* Dy3Hg3Sn2 in Cmcm, orthorhombic: a learned potential, quasi-harmonic to first order, at constant pressure, on a structure that the potential relaxed and DFT didn't heat capacity at constant pressure at 300 K by a learned potential 202.4 J/(mol K)
* sodium lutetium fluoride (NaLuF4) in I4_1/amd, tetragonal: PBEsol, harmonic top-to-bottom frequency ratio of the lowest-lying gap in the PBEsol phonon spectrum (1 when there is no gap) 1, ZPE (PBEsol) 45.2 meV per atom, S_vib (298 K, PBEsol) 153.6 J/(mol K), harmonic C_v(298 K) from PBEsol 131.4 J/(mol K)
* Mg2Rh2Ge in P4/mbm, tetragonal: a learned potential, quasi-harmonic to first order, at constant pressure, on a structure that the potential relaxed and DFT didn't heat capacity at constant pressure at 300 K by a learned potential 117.0 J/(mol K)
* KTeOF3 in P4_2/n, tetragonal: r2SCAN, quasi-harmonic to first order, at constant pressure, with the electrons' part, if any C_P (r²SCAN, T = 300 K) 132.6 J/(mol K)
* Dy3Hg2CdSn2 in Cmcm, orthorhombic: PBEsol, quasi-harmonic to first order, at constant pressure, with the electrons' part, if any isobaric heat capacity C_p at 300 K (PBEsol) 204.8 J/(mol K)
* Ca4Te3Se in Pm-3m, cubic: PBEsol one-third of the trace of the high-frequency dielectric tensor 6.706, average linear CTE at 300 K 16.95 10⁻⁶/K, thermodynamic Grüneisen parameter γ_th at 300 K 1.619, isobaric heat capacity at 300 K 197.20 J/(mol K), entropy at 298.15 K 318.56 J/(mol K), directionally averaged long-wavelength refractive index 2.590
* HgZnTe2 in P3m1, trigonal: PBEsol entropy at 298.15 K 190.60 J/(mol K)
* Mg4Te3Se in Cm, monoclinic: PBEsol average linear CTE at 300 K 3.214 10⁻⁶/K, thermodynamic Grüneisen parameter γ_th at 300 K 0.300, isobaric heat capacity at 300 K 187.28 J/(mol K), entropy at 298.15 K 303.20 J/(mol K)
* alpha-lithium aluminum oxide (LiAlO2): PBEsol, quasi-harmonic to first order, at constant pressure, with the electrons' part, if any isobaric heat capacity C_p at 300 K (PBEsol) 70.8 J/(mol K); vs experiment: heat capacity = 67.83 J/(mol K) (α, 298.15 K)
* HfZrSi2O8 in I-4m2: PET-OMAD-S (machine-learned potential) average linear CTE at 300 K 2.738 10⁻⁶/K, thermodynamic Grüneisen parameter γ_th at 300 K 0.680, isobaric heat capacity at 300 K 203.2 J/(mol K), entropy at 298.15 K 179.3 J/(mol K)
* RbK3Pd2C4 in P3m1, trigonal: a learned potential, quasi-harmonic to first order, at constant pressure, on a structure that the potential relaxed and DFT didn't heat capacity at constant pressure at 300 K by a learned potential 215 J/(mol K)
* GaSn7 in P-43m: PBEsol, quasi-harmonic to first order, at constant pressure, with the electrons' part, if any isobaric heat capacity C_p at 300 K (PBEsol) 195.2 J/(mol K)
* Na2Li3AuS3 in C2/m, monoclinic, element: Au: r2SCAN, harmonic upper bound over lower bound of the lowest forbidden phonon frequency range (DFT-r2SCAN, 1 if there is none) 1, zero-point energy (r2SCAN) 41.0 meV per atom, harmonic vibrational entropy at 298 K from r2SCAN 254.7 J/(mol K), centroid of the Au-projected phonon DOS calculated with r2SCAN 76 1/cm, average force constant of the Au atoms from the r2SCAN meta-GGA 118 N/m, r2SCAN rms vibrational amplitude of Au per Cartesian direction at 0 K 0.0388 Å
* YRhB4 in Cmmm, orthorhombic: r2SCAN, quasi-harmonic to first order, at constant pressure, with the electrons' part, if any C_P (r²SCAN, T = 300 K) 103.8 J/(mol K)
* LiPd4InGe in P4/mmm, element: Li: a learned potential, harmonic, on a structure that the potential relaxed and DFT didn't upper-to-lower edge frequency ratio of the lowest phonon band gap (machine-learning potential, 1 if no gap) 1.1, zero-point energy from a machine-learned potential 32.6 meV per atom, vibrational entropy at 298 K from a machine-learning potential 234.5 J/(mol K), average vibrational frequency of Li from a machine-learning potential 365 1/cm, one-dimensional root-mean-square displacement of lithium at 298 K (MLIP) 0.109 Å
* LaPtIn4 in Cmcm, orthorhombic: r2SCAN, harmonic upper bound over lower bound of the lowest forbidden phonon frequency range (DFT-r2SCAN, 1 if there is none) 1, zero-point energy (r2SCAN) 18.8 meV per atom, harmonic vibrational entropy at 298 K from r2SCAN 272.4 J/(mol K)
* magnesium sulfide (MgS) in P6_3mc, hexagonal: PET-OMAD-S (machine-learned potential) minimum optical phonon frequency ω_min at the Γ point (imaginary modes negative) 57.66 1/cm, average linear CTE at 300 K 3.630 10⁻⁶/K, thermodynamic Grüneisen parameter γ_th at 300 K 0.373, isobaric heat capacity at 300 K 44.10 J/(mol K), entropy at 298.15 K 53.26 J/(mol K); vs experiment: MgS (Fm-3m): heat capacity = 45.6 J/(mol K) (298.15 K, evaluated compilation), standard entropy = 50.33 J/(mol K) (298.15 K); MgS (cubic, Fm-3m): linear thermal expansion coefficient = 14.6 10⁻⁶/K
* LiPbBr3 in R3c, rhombohedral: PET-MAD, harmonic (on a structure that the potential relaxed and DFT didn't) upper-to-lower edge frequency ratio of the lowest phonon band gap (machine-learning potential, 1 if no gap) 1.12, zero-point energy from a machine-learned potential 18.9 meV per atom, vibrational entropy at 298 K from a machine-learning potential 238.0 J/(mol K), harmonic vibrational heat capacity at T = 298 K using a machine-learning force field (MLFF) 121.5 J/(mol K)
* zincblende gallium antimonide (GaSb) in F-43m, cubic: PBEsol average linear CTE at 300 K 6.455 10⁻⁶/K, thermodynamic Grüneisen parameter γ_th at 300 K 0.728, isobaric heat capacity at 300 K 47.80 J/(mol K), entropy at 298.15 K 77.32 J/(mol K); vs experiment: linear thermal expansion coefficient = 6.35 10⁻⁶/K (300 K, handbook value), Grüneisen parameter = 0.75 (high-temperature value, thermal expansion), heat capacity = 11.6 cal/(mol K) (298 K, calorimetry), standard entropy = 18.48 cal/(mol K) (298 K)
* AcTiO3 in Pm-3m, double counting: following, kelvin: 600: PBEsol+DMFT at 600 K magnetic-ion contribution to the states at the poorer edge of the DMFT gap (0 if there is no gap or a wide band sets it) 0.0 %, electronic heat capacity coefficient by DMFT 8.0 mJ/(mol K²)
* orthorhombic CaVO3 in Pnma, orthorhombic, double counting: following, kelvin: 600: PBEsol+DMFT at 600 K, paramagnetic charge gap of the paramagnetic DMFT solution 0.0 eV, ratio of the DMFT effective mass to the band mass 1.8, DMFT-calculated electronic heat capacity coefficient per f.u. 10.0 mJ/(mol K²), largest persistent on-site moment along one axis in the paramagnetic DMFT solution 0.5 Bohr magnetons, largest single-axis instantaneous local moment from dynamical mean-field theory 1.58 Bohr magnetons; vs experiment: CaVO3 (Pnma): Sommerfeld coefficient = 9.25 mJ/(mol K²) (below 20 K, by heat-pulse calorimetry, on a polycrystal)
* Li7P5 in I-42m, tetragonal: PBEsol, harmonic, at constant volume harmonic C_v(298 K) from PBEsol 248 J/(mol K)
* Sc3AlBr3 in Pm-3m, element: Sc: PBEsol, harmonic top-to-bottom frequency ratio of the lowest-lying gap in the PBEsol phonon spectrum (1 when there is no gap) 1.35, ZPE (PBEsol) 30.6 meV per atom, S_vib (298 K, PBEsol) 245.7 J/(mol K), Sc-projected mean phonon frequency from PBEsol 178 1/cm, scandium mean force constant ⟨F⟩ calculated with PBEsol 93 N/m, single-axis r.m.s. vibration amplitude of scandium at 0 K calculated with the PBEsol functional 0.0494 Å
* Pd2Si in Fm-3m: PET-OMAD-S (machine-learned potential) minimum optical phonon frequency ω_min at the Γ point (imaginary modes negative) 195.7 1/cm, average linear CTE at 300 K 10.04 10⁻⁶/K, thermodynamic Grüneisen parameter γ_th at 300 K 2.074, isobaric heat capacity at 300 K 69.81 J/(mol K), entropy at 298.15 K 91.71 J/(mol K); vs experiment: Pd2Si (P-62m): linear thermal expansion coefficient = 15.5 10⁻⁶/K
* half-Heusler TaFeSb in F-43m: PBEsol minimum optical phonon frequency ω_min at the Γ point (imaginary modes negative) 184.1 1/cm, one-third of the trace of the high-frequency dielectric tensor 20.99, average linear CTE at 300 K 6.223 10⁻⁶/K, thermodynamic Grüneisen parameter γ_th at 300 K 1.607, isobaric heat capacity at 300 K 69.57 J/(mol K), entropy at 298.15 K 88.71 J/(mol K)
* 3C-silicon carbide (SiC) in F-43m, cubic: PET-OMAD-S (machine-learned potential) average linear CTE at 300 K 2.400 10⁻⁶/K, thermodynamic Grüneisen parameter γ_th at 300 K 0.697, isobaric heat capacity at 300 K 27.46 J/(mol K), entropy at 298.15 K 17.322 J/(mol K); vs experiment: linear thermal expansion coefficient = 2.77 10⁻⁶/K (300 K, handbook value), heat capacity = 26.6 J/(mol K) (3C, polycrystal, 298 K, CVD, commercial PureSiC grade), standard entropy = 16.5 J/(mol K) (cubic, 298 K); SiC (phase not stated): Grüneisen parameter = 0.76 (300 K)
* MoP in P-6m2, at 2 GPa: PET-OMAD-S (machine-learned potential) entropy at 298.15 K 41.36 J/(mol K)
* ScGaAlN3 in P3m1, trigonal: PET-OMAD-S (machine-learned potential) minimum optical phonon frequency ω_min at the Γ point (imaginary modes negative) 140.1 1/cm, average linear CTE at 300 K 8.951 10⁻⁶/K, basal-plane linear expansion coefficient α_⊥ at 300 K 9.024 10⁻⁶/K, α_c at 300 K 8.806 10⁻⁶/K, thermodynamic Grüneisen parameter γ_th at 300 K 1.879, isobaric heat capacity at 300 K 113.58 J/(mol K)
* Sr2Cr(BO3)2 in C2/m: a learned potential, quasi-harmonic to first order, at constant pressure, on a structure that the potential relaxed and DFT didn't heat capacity at constant pressure at 300 K by a learned potential 191 J/(mol K)
* scheelite-type samarium arsenate (SmAsO4): PBEsol, quasi-harmonic to first order, at constant pressure isobaric heat capacity C_p at 300 K (PBEsol) 112.8 J/(mol K)
* Ba2Ru2B2H in P-4m2: PET-OMAD, harmonic, on a structure that the potential relaxed and DFT didn't upper-to-lower edge frequency ratio of the lowest phonon band gap (machine-learning potential, 1 if no gap) 1.56, zero-point energy from a machine-learned potential 58.8 meV per atom, vibrational entropy at 298 K from a machine-learning potential 196.7 J/(mol K)
* In4SbP3 in P-43m, cubic: PET-OMAD-S (machine-learned potential) average linear CTE at 300 K 6.471 10⁻⁶/K, thermodynamic Grüneisen parameter γ_th at 300 K 0.795, isobaric heat capacity at 300 K 185.76 J/(mol K), entropy at 298.15 K 282.80 J/(mol K)